Calculated properties

crystal  space group  case  theory  remark  result  experiment
NiSi2  Fm-3m  +2% biaxial strain in the (001) plane  r²SCAN+rVV10  -  density of electronic states g(E) within roughly 0.2 eV on either side of the Fermi level 0.273 states/eV per atom; Fermi velocity averaged over the Fermi surface 6.566 10⁵ m/s; orientationally averaged unscreened plasma frequency 5.398 eV; Drude plasma frequency for light polarized in the basal plane 5.538 eV; intraband plasma frequency ωp (E ∥ c) 5.106 eV; direction-averaged ρλ 13.81 10⁻¹⁶ Ω m²  unstrained NiSi2 (Fm-3m): plasma energy 4.6 eV (Drude fit to optical constants); unstrained NiSi2 (Fm-3m): plasma energy 4.6 eV
MnTi2NbO8  Cmmm  -  r²SCAN+U  has imaginary modes; without LO-TO splitting  ω_max(Γ) 808 1/cm  -
Nb5Al3  Cmmm  on the lattice of Nb5In3  HSE06  without LO-TO splitting  ω_max(Γ) 272 1/cm  -
Cd3BeTe4  P-43m  substitutional iodine impurity at the tellurium site, at the allowed chemical potentials that minimize its formation energy  r²SCAN+rVV10 with HSE06 band edges  -  charge-state +1 formation energy (EF at the VB maximum) -0.52 eV; charge-state -1 formation energy (EF at the VB maximum) 3.30 eV  -